DFT results

Task: estimate the r2SCAN result for Zr<sub>4</sub>ON in C2/c, monoclinic.
Answer: elastic constant (C44) 67.0 GPa, elastic constant (C55) 78.3 GPa, elastic constant (C66) 13.6 GPa, elastic constant (C15) -3.6 GPa, elastic constant (C25) 0.5 GPa and elastic constant (C35) -3.8 GPa

Q: What does r2SCAN give for Mg<sub>4</sub>PtGa<sub>3</sub> in Pmm2, orthorhombic (remark: metallic, and in good metals electrons carry most of the heat)?
A: The bulk over shear modulus is 2.06, the longitudinal sound speed is 4.22 km/s, the transverse sound speed is 2.29 km/s, the mean sound speed is 2.56 km/s, the Debye temperature is 289 K and the minimum lattice thermal conductivity is 0.70 W/(m K).

Q: What does r2SCAN+rVV10 with HSE06 band edges give for the S vacancy in I-copper tungsten sulfide (in the growth that favours it most)?
A: The formation energy with Fermi level at valence band top (charge +1) is 2.61 eV, the formation energy with Fermi level at valence band top (charge 0) is 3.01 eV, the formation energy with Fermi level at valence band top (charge -1) is 5.29 eV and the formation energy with Fermi level at valence band top (charge -2) is 8.53 eV.

Task: estimate the r2SCAN with HSE06 band edges result for S-site N in Ag<sub>10</sub>Si<sub>3</sub>S<sub>11</sub> in P-1, triclinic (site 2i at 0.48 0.4 0.43).
Answer: transition level above valence band (0/-1) 0.06 eV and transition level below conduction band (0/-1) 1.95 eV

Task: estimate the r2SCAN+rVV10 result for CsPCl<sub>4</sub> in C2/m, monoclinic.
Answer: formation energy -1.3 eV/atom

Task: estimate the r2SCAN result for La2Cu4AlSi3 in P-4m2.
Answer: reflectance (450 nm) 48 %, reflectance (550 nm) 50 %, reflectance (633 nm) 47 % and reflectance (650 nm) 48 %

Task: estimate the r2SCAN+rVV10 result for AgBiSbS<sub>4</sub> in Imma, orthorhombic.
Answer: shear modulus 14.5 GPa, Young's modulus 40.5 GPa, Poisson ratio 0.39, density 5.46 g/cm³, hydrostatic bulk modulus 62.8 GPa and universal anisotropy index 0.70

Task: estimate the HSE06 result for FeP4O12 in Pnma.
Answer: calculated band gap 2.7 eV

Q: What does PBEsol give for Rh2CuAl in P4/mmm?
A: The bulk modulus is 218 GPa.

Task: estimate the HSE06 result for Ca<sub>4</sub>N<sub>2</sub>Te in Cmcm, orthorhombic.
Answer: electronic permittivity 6.01, refractive index 2.45, birefringence 0.040, reflectance below the gap 0.177 and electronic polarisability 22.2 Å³ per formula unit

Task: estimate the HISS result for Rb2PBr5 in I4mm.
Answer: calculated band gap 3.5 eV

Task: estimate the r2SCAN result for Fe3Ni in P4/mmm.
Answer: site moments (Ni) 0.96 μB

Q: What does PBEsol give for Ru<sub>2</sub>CoNi<sub>4</sub> in Imm2, orthorhombic?
A: The density is 10.45 g/cm³, the mean distance to the nearest neighbour is 2.462 Å, the lattice constant a is 2.530 Å, the lattice constant b is 3.550 Å, the lattice constant c is 17.55 Å and the mean distance from the Ru site to its 12 nearest neighbours is 2.530 Å.

Q: What does HSE06 give for Ca<sub>12</sub>Be<sub>17</sub>O<sub>29</sub> in F-43m, cubic?
A: The calculated band gap is 5.0 eV.

As measured, PbFeO(BO3) (Pnma) has a volume of 12.43 Å³/atom (diffraction).
Q: What does r2SCAN+U give for PbFeO(BO<sub>3</sub>) in Pnma, orthorhombic?
A: The volume is 13 Å³/atom.

Task: estimate the r2SCAN result for EuCdB5O10 in P21/c.
Answer: rms displacement at 298 K (Eu, a) 0.072 Å, rms displacement at 298 K (Eu, b) 0.078 Å, rms displacement at 298 K (Eu, c) 0.072 Å, rms displacement at 298 K (Cd, a) 0.091 Å, rms displacement at 298 K (Cd, b) 0.069 Å and rms displacement at 298 K (Cd, c) 0.080 Å